Calculated properties

With r2SCAN+U, we obtain for RbZnPuF6 [Imma] a net moment of 0.56 μB/atom.

Calculations on matlockite-type SrClF [P4/nmm, #129] with PBE+D3 yield an energy of formation of -3.40 eV/atom.

With r2SCAN meta-GGA, we obtain for Ca3La2Pt2 [C2/m, #12] a bulk modulus of 32 GPa.

With HSE06 hybrid DFT, we obtain for AlAsSSe3 [P1, #1] a density of 3.719 g/cm³, a mean distance to the nearest neighbour of 2.273 Å, a lattice constant a of 5.912 Å, a lattice constant b of 6.019 Å, a lattice constant c of 6.226 Å and a mean distance from the As site to its 4 nearest neighbours of 2.295 Å.

Calculations on BiInO3 [Pnma] with r2SCAN+rVV10 yield a volume of 13.6 Å³/atom. Experiment gives BiInO3 (Pnma) a volume of 13.99 Å³/atom (diffraction).

With r2SCAN with HSE06 band edges, we obtain for crystalline Au/a-ZrO2, with 2 interfacial O atoms per nm² (remark: a learned potential made the glass; doubtful) a hole barrier of 2.204 eV.

Calculations on Rh3CuGa2 [P-3m1, #164] with r2SCAN meta-GGA yield a theoretical band gap of 0.00 eV.

Calculations on CdZn2HgSeTe3 [Cm] with DFT (PBEsol) yield a lowest optical phonon at the zone centre (negative if imaginary) of 24.80 cm⁻¹.

Calculations on Y7Rh2Te2 [Imm2, #44] with r2SCAN meta-GGA yield a permittivity at 633 nm (ε1) of -0.18 and a permittivity at 633 nm (ε2) of 11.

Calculations on a neutral Ti vacancy (VTi) in Ti2FeAl3 [P63/mmc, #194] (36-atom cell) with r2SCAN meta-GGA (remark: doubtful) yield a density of states within about 0.4 eV of the Fermi level of 0.747 states/eV per atom, a spin polarisation near the Fermi level of 6.19 %, a net spin moment of the cell of 7.308 μB and a largest spin moment on one atom of 2.176 μB.

With r2SCAN meta-GGA, we obtain for Co4Ga3Ge [R3, #146] a nearest neighbours (Co–Ge) of 2.33 Å and a nearest neighbours (Co–Ga) of 2.38 Å.

Calculations on BaSiO3 [C2/c] with r2SCAN meta-GGA (remark: without LO-TO splitting) yield a top optical phonon of 1119 cm-1.